| compound | symmetry | case | functional | remark | result | measured |
|---|---|---|---|---|---|---|
| intermetallic NbV | Pm-3m, cubic | - | r²SCAN | without LO-TO splitting | top optical phonon 239 cm-1 | - |
| filled skutterudite Co4P12Yb | - | - | the Hubbard-I limit (on PBEsol, with multiplets scaled to measurement) | - | f ion's valence in the Hubbard-I limit 2 | - |
| BaNiO6Te | P312, trigonal | - | r²SCAN+rVV10 | - | energy of formation -1.7 eV/atom | - |
| intermetallic PmMg14SnBi9 | P-1, triclinic | - | r²SCAN | - | volume 31 Å³/atom | - |
| intermetallic K3AuSn4 | Pmmn, orthorhombic | - | r²SCAN | - | volume 36 Å³/atom | - |
| zinc-blende CdS | F-43m, cubic | at 2 GPa | GGA-PBEsol | - | mean electron mass 0.12 m_e | CdS (phase not stated) at ambient pressure: electron mass = 0.21 m_e (weighted average over directions) |
| BN | Fmm2 | - | GW (G0W0@PBEsol) | - | calculated band gap 5.0 eV | BN (phase not stated): band gap = 6.4 eV (300 K, indirect) |
| intermetallic Cs3KPb4 | P-4n2, tetragonal | - | r²SCAN | - | density 5.07 g/cm³; energy above competing phases 94 meV/atom; cohesive energy 2.07 eV/atom | - |